{"formula": "CoTeI", "sg": "C2/m", "case": "isolated sheet, 2 layers", "xc": "LDA", "energy of cleavage [J m-2]": 0.21}
{"formula": "CaGa2S4", "sg": "Cccm", "experiment": "CaGa2S4 (orthorhombic, Fddd): band gap = 4.2 eV", "xc": "HSE06", "calculated direct band gap [eV]": 3.92, "calculated band gap including spin-orbit coupling [eV]": 3.78}
{"formula": "amorphous Si₆CH₃ (density 1.992 g/cm³)", "xc": "r2SCAN+rVV10", "remark": "a learned potential made the glass; the alloy has partly unmixed; this method failed its lab check; its conductivities tend to be low", "600 K thermal conductivity by the Allen-Feldman (AF) method [W/m-K]": 0.588}
{"formula": "Cs₂Si₂Se₅", "sg": "C2/c", "xc": "r2SCAN+SOC", "spin splitting ΔE_VB [meV]": 0.00, "valence-band spin-splitting coefficient α [eV Å]": 0.00, "energy separation of the spin-split conduction bands [meV]": 0.00, "conduction band spin splitting parameter α_c [eV Å]": 0.00}
{"formula": "SrLaPSe", "sg": "R3m", "xc": "PBEsol", "remark": "doubtful", "low-frequency dielectric constant": 20.2}
{"formula": "Sc11Pt4Au9", "sg": "Cmmm", "xc": "r²SCAN", "average Bader charge of Sc [e]": 1.66, "average Bader charge of Pt [e]": -1.52, "average Bader charge of Au [e]": -1.35}
{"formula": "CuV₂Sb₃", "sg": "P-4m2", "xc": "r²SCAN", "V 3d orbital occupancy per atom": 4.1, "vanadium 3d band centre (filled states only, Fermi level at zero) [eV]": -1.68, "Cu 3d orbital occupancy per atom": 9.7, "copper 3d band centre (filled states only, Fermi level at zero) [eV]": -3.28, "Sb 5s orbital occupancy per atom": 1.7, "antimony 5s band centre (filled states only, Fermi level at zero) [eV]": -9.77}
{"formula": "Au₂CuPO₄", "sg": "P1", "xc": "HSE06", "calculated direct band gap [eV]": 1.77, "calculated band gap including spin-orbit coupling [eV]": 1.40, "density [g/cm3]": 7.57, "energy relative to competing phases [meV/atom]": 266}
{"formula": "RuNdSi", "sg": "P4/nmm", "experiment": "volume = 19.98 Å³/atom (diffraction)", "xc": "r²SCAN", "volume [Å^3/atom]": 20.6}
{"formula": "cubic Dy₂O₃", "case": "V_{Dy}, site 8a at 0 0 0, in the growth that favours it most", "xc": "r2SCAN with HSE06 band edges", "formation energy in the +1 charge state with the Fermi level at the valence band maximum [eV]": 5.72, "formation energy in the 0 charge state with the Fermi level at the valence band maximum [eV]": 6.74, "formation energy in the -2 charge state with the Fermi level at the valence band maximum [eV]": 8.94, "formation energy in the -3 charge state with the Fermi level at the valence band maximum [eV]": 10.88}
{"formula": "Tc₂PdCsO₈", "sg": "C2/m", "xc": "r²SCAN", "calculated direct band gap [eV]": 0.21}
{"formula": "Pd₃B", "sg": "P6₃22", "case": "(10-10) surface, a half-occupied layer of Pd termination above Pd₂B", "xc": "r²SCAN", "E_vac − E_F [eV]": 4.67}
{"formula": "Cs₂SiSe₄", "sg": "C2/m", "xc": "r2SCAN+rVV10", "formation energy [eV/atom]": -1.05}
{"formula": "MgSi₂₃", "sg": "Pm-3n", "case": "at 300 K", "xc": "r²SCAN", "lattice thermal conductivity [W/m-K]": 8.6, "lattice thermal conductivity κ_pure of isotopically pure material [W/m-K]": 8.8, "lattice thermal conductivity including grain-boundary scattering (100 nm grains) [W/m-K]": 4.7, "lattice thermal diffusivity α_L [mm²/s]": 5.6, "isochoric heat capacity Cv [MJ/(m³ K)]": 1.54, "heat-capacity-weighted relative anharmonic linewidth (% of phonon frequency)": 1.4}
{"formula": "IrCsS₂", "sg": "R3m", "xc": "PBEsol", "electron effective mass m* [m0]": 0.48}
{"formula": "K7TaAs4", "sg": "Pmn21", "xc": "r2SCAN and r2SCAN+rVV10", "maximum polar-mode LO frequency ω_LO [cm^-1]": 253}